Task: estimate the r²SCAN+rVV10 result for BiCuTiO4 (Pc).
Answer: formation energy per atom -2.0 eV/atom

Q: What does r2SCAN meta-GGA give for rhombohedral Sr3Cu2In7 (R-3m, rhombohedral)?
A: The formation energy per atom is -0.4 eV/atom.

Q: What does r²SCAN+rVV10 give for orthorhombic TaOsTe4 (Pmn21, orthorhombic)?
A: The formation energy per atom is -0.3 eV/atom.

Q: What does r2SCAN meta-GGA give for a statistically disordered mixed crystal of SrZr0.75Ru0.25O3 (Pnma, orthorhombic)?
A: The formation energy per atom is -3.2 eV/atom.

Q: What does rMS-RPBEl give for trigonal Ti2S2SeTe (P3m1, trigonal) (remark: doubtful: it includes the strain energy of another functional's geometry)?
A: The formation energy per atom is -1.1 eV/atom.

Q: What does r2SCAN meta-GGA give for monoclinic AgZn8Ga2 (C2/m, monoclinic)?
A: The formation energy per atom is 0.1 eV/atom.

Q: What does r2SCAN meta-GGA give for ScGeNbO6 (Pna21)?
A: The formation energy per atom is -2.8 eV/atom.

Q: What does optB88-vdW give for hexagonal LiTaTe2 (P63/mmc, hexagonal)?
A: The formation energy per atom is -0.6 eV/atom.

Task: estimate the HSE06 hybrid DFT result for orthorhombic InScO3 (Imma, orthorhombic).
Answer: formation energy per atom -2.5 eV/atom

Task: estimate the PET-OMat-S (machine-learned potential) result for TaCoIr (Pmmm) (1 + 1 superlattice).
Answer: formation energy per atom -0.4 eV/atom

Task: estimate the vdW-DF2 result for orthorhombic La2RuCuZn4 (Amm2, orthorhombic).
Answer: formation energy per atom -0.4 eV/atom

Q: What does r2SCAN meta-GGA give for tetragonal Hf2VPd (P4/mmm, tetragonal)?
A: The formation energy per atom is -0.4 eV/atom.

Task: estimate the r2SCAN meta-GGA result for YScNi (C2/m).
Answer: formation energy per atom -0.3 eV/atom

Q: What does r2SCAN meta-GGA give for tetragonal LaCeAsO2 (I4mm, tetragonal)?
A: The formation energy per atom is -3.0 eV/atom.

Q: What does HSE06 hybrid DFT give for tetragonal LiTi2Ir3 (P4/mmm, tetragonal)?
A: The formation energy per atom is -0.9 eV/atom.

Q: What does r²SCAN+rVV10 give for orthorhombic MgNb2O6 (Pbcn, orthorhombic)?
A: The formation energy per atom is -3.0 eV/atom.
Experimentally, MgNb2O6 (Pbcn) has a formation enthalpy of -2576 kJ/mol (powder, DSC heat of reaction of MgO with Nb2O5).

Task: estimate the HSE06+D3 result for monoclinic CdSbS2Br (C2/m, monoclinic).
Answer: formation energy per atom -0.6 eV/atom

Task: estimate the r2SCAN meta-GGA result for Li2GaH5 (I41/amd).
Answer: formation energy per atom -0.2 eV/atom

Q: What does r2SCAN meta-GGA give for rhombohedral Sc4IrAu2 (R-3m, rhombohedral)?
A: The formation energy per atom is -0.8 eV/atom.

Task: estimate the r2SCAN meta-GGA result for Sr6RhAu2N (P21/c).
Answer: formation energy per atom -0.5 eV/atom

Q: What does SevenNet-0 (machine-learned potential) give for Li3SeO4F (P-43m)?
A: The formation energy per atom is -1.7 eV/atom.

Q: What does r2SCAN meta-GGA give for wurtsalt ZnZrN2 (P3m1)?
A: The formation energy per atom is -1.1 eV/atom.

Q: What does DFT-LDA give for monoclinic TaNb3Pt2Si4 (Cm, monoclinic) (remark: doubtful: it includes the strain energy of another functional's geometry)?
A: The formation energy per atom is -0.7 eV/atom.

Q: What does r2SCAN meta-GGA give for Sc3Ni4P4 (Immm)?
A: The formation energy per atom is -1.2 eV/atom.

Q: What does r²SCAN+U give for trigonal RbCaCeBr6 (P-31c, trigonal)?
A: The formation energy per atom is -2.2 eV/atom.

Q: What does r²SCAN+SOC give for tetragonal Y4Ge2N (I4/mmm, tetragonal)?
A: The formation energy per atom is -1.2 eV/atom.

Q: What does r²SCAN+rVV10 give for rhombohedral Li3YTe3 (R-3, rhombohedral)?
A: The formation energy per atom is -1.3 eV/atom.

Task: estimate the r2SCAN meta-GGA result for Sc5MnCu4 (P4/mmm).
Answer: formation energy per atom -0.2 eV/atom

Q: What does DFT-LDA give for orthorhombic VCr2GaB4 (Pmmm, orthorhombic) (remark: doubtful: it includes the strain energy of another functional's geometry)?
A: The formation energy per atom is -0.6 eV/atom.

Task: estimate the r2SCAN meta-GGA result for orthorhombic Mg5RuZn6 (Cmmm, orthorhombic).
Answer: formation energy per atom -0.1 eV/atom

Task: estimate the r2SCAN meta-GGA result for rhombohedral B3Al5As3P5 (R3m, rhombohedral).
Answer: formation energy per atom -0.3 eV/atom

Q: What does r2SCAN meta-GGA give for Nb4VRh5 (P4/mmm)?
A: The formation energy per atom is -0.5 eV/atom.